Table 3. Ionization energy of some elements
Element	IE (kJ/mol)
Mo	684
Tm	597
Ga	579
Tl	589
Ru	710
C	1086